formula; space group; method; calculated largest E_g near the Fermi energy [eV]; calculated ε(lowest unoccupied) − ε(highest occupied) [eV]; measured
PdTl2F6; Fm-3m; HSE06 hybrid DFT; 3.054; 3.054; -
alpha-AgGaO2; R-3m; HSE06 hybrid DFT; 2.054; 2.054; optical gap = 2.4 eV (powder, optical onset)